Computed values

Q: What does PET-OMAD-S (machine-learned potential) give for rock salt KBr (under 1.5 GPa)?
A: The linear CTE α_avg (300 K) is 29.13 10⁻⁶/K, the thermodynamic Grüneisen parameter γth at 300 K is 1.558, the constant-pressure heat capacity at 300 K is 50.80 J/(mol K) and the S_298.15 is 91.48 J/(mol K).
Measurements on KBr (Fm-3m) at ambient pressure find a Grüneisen parameter of 1.49 (283 K) and a heat capacity of 52.3 J/(mol K) (298 K). Measurements on KBr (cubic, Fm-3m) at ambient pressure find a standard entropy of 95.9 J/(mol K) (298 K). Measurements on KBr (rocksalt, Fm-3m) at ambient pressure find a linear thermal expansion coefficient of 39 10⁻⁶/K (293 K).

Q: What does DFT-PBEsol give for Ga3InSb4 (space group P-43m)?
A: The linear CTE α_avg (300 K) is 6.540 10⁻⁶/K, the thermodynamic Grüneisen parameter γth at 300 K is 0.725, the constant-pressure heat capacity at 300 K is 192.16 J/(mol K) and the S_298.15 is 322.08 J/(mol K).

Q: What does DFT-PBEsol give for cubic NbC?
A: The linear CTE α_avg (300 K) is 5.640 10⁻⁶/K, the thermodynamic Grüneisen parameter γth at 300 K is 1.940, the constant-pressure heat capacity at 300 K is 37.54 J/(mol K) and the S_298.15 is 35.18 J/(mol K).
Measurements on NbC (Fm-3m) find a linear thermal expansion coefficient of 7 10⁻⁶/K, a heat capacity of 36.8 J/(mol K) (298 K) and a standard entropy of 35.5 J/(mol K) (298 K).

Q: What does DFT-PBEsol give for InSb?
A: The linear CTE α_avg (300 K) is 5.254 10⁻⁶/K, the thermodynamic Grüneisen parameter γth at 300 K is 0.582, the constant-pressure heat capacity at 300 K is 48.50 J/(mol K) and the S_298.15 is 88.80 J/(mol K).
In the lab, InSb (F-43m) shows a linear thermal expansion coefficient of 4.9 10⁻⁶/K (293 to 333 K), a Grüneisen parameter of 0.8, a heat capacity of 11.82 cal/(mol K) (298 K) and a standard entropy of 86.2 J/(mol K) (298.15 K, evaluated compilation).